Computed values

Formula & Symmetry & Theory & Remark & Bulk modulus divided by modulus of rigidity & Longitudinal sound velocity vL [km/s] & Shear wave velocity [km/s] & Average acoustic velocity [km/s] & Debye temperature (ΘD) [K] & Theoretical minimum κL [W m-1 K-1] & lab value \\
\hline
Sn2CdBeAs4 & I-42m & r2SCAN+rVV10 & - & 1.83 & 4.49 & 2.52 & 2.81 & 287 & 0.63 & - \\
HgAg2SiSe3S & Cm & r2SCAN+rVV10 & - & 4.09 & 3.14 & 1.35 & 1.53 & 157 & 0.39 & - \\
Zr2AuAl2 & C2/m & r²SCAN & metallic, and in good metals electrons carry most of the heat & 2.02 & 5.29 & 2.89 & 3.22 & 358 & 0.86 & - \\
ScMgRh4 & F-43m & r²SCAN & metallic, and in good metals electrons carry most of the heat & 2.29 & 5.83 & 3.06 & 3.43 & 405 & 1.0 & - \\
Ni2MnV & I4/mmm & r²SCAN & metallic, and in good metals electrons carry most of the heat & 1.90 & 6.06 & 3.37 & 3.75 & 491 & 1.4 & - \\
VCu2LaBa2O8 & P4/mmm & r²SCAN & - & 1.78 & 5.99 & 3.39 & 3.77 & 479 & 1.3 & - \\
tetragonal Sn3Ru2 & - & r²SCAN & metallic, and in good metals electrons carry most of the heat & 2.19 & 4.82 & 2.57 & 2.87 & 319 & 0.77 & - \\
Co6Ti5Mg & Immm & r²SCAN & metallic, and in good metals electrons carry most of the heat & 1.64 & 6.51 & 3.78 & 4.19 & 527 & 1.4 & - \\
RuZr3O & Cmcm & r²SCAN & metallic, and in good metals electrons carry most of the heat & 2.26 & 5.86 & 3.09 & 3.46 & 402 & 1.0 & - \\
Cu3Dy3Sb4 & I-43d & r²SCAN & - & 1.50 & 4.22 & 2.51 & 2.78 & 297 & 0.66 & - \\
Sc12C5N & C2/m & r²SCAN & metallic, and in good metals electrons carry most of the heat & 2.20 & 6.58 & 3.50 & 3.91 & 448 & 1.1 & - \\
La6SbAs3Te2 & C2/m & r2SCAN+rVV10 & metallic, and in good metals electrons carry most of the heat & 1.75 & 4.30 & 2.45 & 2.72 & 256 & 0.51 & - \\
PdSr8N4 & R-3m & r2SCAN+rVV10 & metallic, and in good metals electrons carry most of the heat & 2.00 & 3.77 & 2.07 & 2.31 & 227 & 0.48 & - \\
AlZnEr & P6_3/mmc & r²SCAN & metallic, and in good metals electrons carry most of the heat & 1.30 & 4.71 & 2.90 & 3.20 & 352 & 0.80 & - \\
Al2Pt5Sr & Immm & r²SCAN & metallic, and in good metals electrons carry most of the heat & 2.43 & 4.15 & 2.14 & 2.40 & 274 & 0.69 & - \\
Mg3Al2Si3O12 & Ia-3d & r²SCAN & - & 1.87 & 9.17 & 5.13 & 5.71 & 805 & 2.4 & longitudinal speed of sound = 9.12 km/s (pyrope, 298 K, isotropic average from elastic moduli), transverse speed of sound = 5.08 km/s (from the shear modulus), mean speed of sound = 5.589 km/s (measured elastic constants), Debye temperature = 788 K (pyrope, from elastic constants, from room-temperature mean sound velocity) \\